First-principles data

DFT (r2SCAN) run on GeZr3C3Sn in Amm2, on the lattice of GeTa3C3Sn finished: near-Fermi-level density of states (DOS, window half-width ≈ 0.2 eV) = 0.280 states/eV per atom
hybrid DFT (HSE06) run on C6H12O6 in P-1 finished: computed smallest valence-to-conduction band separation at the same k-point = 7.16 eV, computed fundamental gap including spin–orbit effects = 7.06 eV
DFT (r2SCAN) run on In15O24Sn in C2, no. 5 finished: average Bader volume per In atom = 12.5 Å3, average Bader volume per Sn atom = 11.1 Å3, average Bader volume per O atom = 13.7 Å3
DFT (r2SCAN) run on IrTa4W3 in Pmmm, no. 47 finished: single-crystal elastic constant C11 = 404 GPa, single-crystal elastic constant C12 = 201 GPa, single-crystal elastic constant C13 = 193 GPa, single-crystal elastic constant C22 = 406 GPa, single-crystal elastic constant C23 = 198 GPa, single-crystal elastic constant C33 = 420 GPa
r2SCAN with HSE06 band edges run on orthorhombic BeSiN2 in Pna21, Si on N's site, site 4a at 0.08 0.62 0.37 (remark: further charges may be stable) finished: no-phonon line energy for hole trapping by the defect in charge state -1 = 3.90 eV, Franck–Condon shift for hole capture at charge -1 = 0.71 eV, average vibrational quantum for hole capture by a center of charge -1 = 104 meV, lower bound on the Huang–Rhys factor S for hole capture in charge state -1 = 6.8, classical hole capture barrier (q = -1) = 3.56 eV, peak emission energy E_em for hole capture at charge -1 (if radiative) = 3.19 eV
DFT (r2SCAN) run on Al3Ca2Ge in R-3m, no. 166 finished: E_form = -0.4 eV per atom
DFT (r2SCAN) run on BaBi2Ga in C2/c, no. 15 finished: ratio of the second-largest to the largest principal plasma energy = 0.63, total solar absorptance of a smooth, flat surface = 49 %, T_vis (daylight, 10 nm thick film) = 19 %, negative of the ratio of the real to the imaginary part of the permittivity at 633 nm = 0.00, reflectance R at λ = 633 nm = 50 %, reflectance contrast between polarisations at 633 nm = 8 points
rSCAN run on Li8Pd in I4/mmm, no. 139 (remark: doubtful: it includes the strain energy of another functional's geometry) finished: E_form = -0.1 eV per atom
DFT (r2SCAN) run on AgLa2Ni2(061) surface in Cmmm, no. 65, without spin polarization finished: surface energy γ = 0.9 J m-2
DFT-LDA run on ScIn4AlN6 in P3m1 finished: computed largest gap near E_F = 0.578 eV, computed energy of the lowest unoccupied state relative to the highest occupied state = 0.578 eV
DFT (r2SCAN) run on F11NaZnZr2 in C2/m, no. 12, neutral Zr monovacancy, Zr-rich conditions finished: ΔM_tot = 0.0 μ_B
r2SCAN+U+rVV10 run on AgCl3Co in C2/c, no. 15 finished: E_form = -0.8 eV per atom
hybrid DFT (HSE06) run on Ba5P4 in Cmce finished: high-frequency relative permittivity = 7.74, refractive index (RI) = 2.78, birefringence Δn = 0.046, electronic zero-frequency reflectivity R(0) = 0.222, clamped-ion polarisability = 48.0 Å³ per formula unit
r2SCAN+rVV10 run on PtTe2 monolayer/Bi(01-12) finished: unrelaxed work of adhesion = 0.399 J m-2, monolayer–substrate separation = 3.46 angstrom, contact work function = 4.15 eV
r2SCAN+U run on Ba3NpO9U2 in P-3m1, no. 164 finished: E_form = -3.4 eV per atom
hybrid DFT (HSE06) run on stephanite (Ag5S4Sb), H interstitial defect finished: E(−/+) - E_VBM = 1.28 eV, E_CBM - E(−/+) = 0.28 eV
DFT (r2SCAN) run on AgAl2LaPt2 in Cccm, no. 66 finished: average bond length from Pt to its 8 closest atoms = 2.712 angstrom
r2SCAN shifted to the HSE06 gap run on Ba2LaO6Sb in Pn-3, no. 201 finished: direct absorption onset at α = 10 μm⁻¹ = 6.54 eV, direct optical absorption coefficient α at λ = 589 nm = 0.00 per μm, ideal solar cell efficiency for a 0.5 μm thick absorber with direct absorption only = 0.0 %
DFT (r2SCAN) run on BGa2Rh6 in Fm-3m, no. 225 finished: plasma energy ħω_p = 4.82 eV, √⟨v_F²⟩ = 4.36 ×10⁵ m/s, ρλ = 9.64 ×10⁻¹⁶ Ω m²
DFT (r2SCAN) run on YPt2B2C (yttrium platinum borocarbide) in I4/mmm, no. 139 finished: volume = 13 Å³/atom
r2SCAN+rVV10 run on KMnSb in P4/nmm finished: volume = 29 Å³/atom; vs expt.: volume 29.00 Å³/atom (diffraction)
DFT (r2SCAN) run on Al3B10Mg2 in P6/mmm, no. 191 finished: Im ε_inter at ħω = 3 eV = 3.4, Im ε_inter at ħω = 5 eV = 14
HSE12 run on ordered RbCl0.8I0.2(100) surface in C2/m, no. 12, d_slab = 13.7 Å finished: surface ionization energy = 5.2 eV
r2SCAN+U+rVV10 shifted to the HSE06 gap run on Br6RbSrV in P-31c, no. 163 finished: direct absorption onset at α = 1 μm⁻¹ = 2.91 eV, computed absorption onset energy minus bandgap = 0.10 eV, direct absorption onset at α = 10 μm⁻¹ = 4.96 eV, direct optical absorption coefficient α at λ = 589 nm = 0.00 per μm, ideal solar cell efficiency for a 0.5 μm thick absorber with direct absorption only = 4.1 %
DFT (r2SCAN) run on Ca2HfS4 in Cmmm, no. 65 finished: r2SCAN gap without SOC = 2.08 eV
hybrid DFT (HSE06) run on Al8Cu2IrRu in P422, no. 89, substitutional Ag impurity at the Cu site (next to 8 Al and 2 Ru), 1 out of 8 finished: near-Fermi-level density of states (DOS, window half-width ≈ 0.4 eV) = 0.365 states/eV per atom
r2SCAN+rVV10 run on CLa3Te2 in C2/c, no. 15 finished: La 5d electron count per atom (filled states) = 2.0, La 4f electron count per atom (filled states) = 0.2, occupied La 4f band centre relative to E_F = -2.20 eV, C 2p electron count per atom (filled states) = 3.1, occupied C 2p band centre relative to E_F = -1.74 eV, Te 5s electron count per atom (filled states) = 1.6
DFT (r2SCAN) run on Al2MgRh3 in P4/mmm, no. 123 finished: Rh 4d partial density of states at the Fermi level per eV per Rh atom = 0.27, Al 3p partial density of states at the Fermi level per eV per Al atom = 0.11
hybrid DFT (HSE06) run on N8Sc5Y3 in P4mm, no. 99 finished: computed lowest direct band-gap energy E_dir = 0.993 eV
r2SCAN + SOC run on Zr6CoRh in I4/mmm finished: orbital magnetic moment of cobalt with spins along c = 0.052 μ_B, orbital magnetic moment of rhodium with spins along c = 0.012 μ_B, m_orb(Co) for M ∥ a = 0.057 μ_B
r2SCAN+U shifted to the HSE06 gap run on iseite (Mn2Mo3O8) finished: refractive index in the long-wavelength limit = 2.61, high-frequency relative permittivity = 6.79, refractive index at 589 nm = 2.83, long-wavelength Δn = 0.460, birefringence Δn at 589 nm = 0.593, direct absorption onset at α = 1 μm⁻¹ = 2.69 eV; vs expt.: electronic permittivity 6.1 (single crystal, in the basal plane, oscillator fit of polarised infrared reflectivity)
DFT (r2SCAN) run on GaSr in Pnma, no. 62 finished: Fermi-level density of states = 0.74 per eV per atom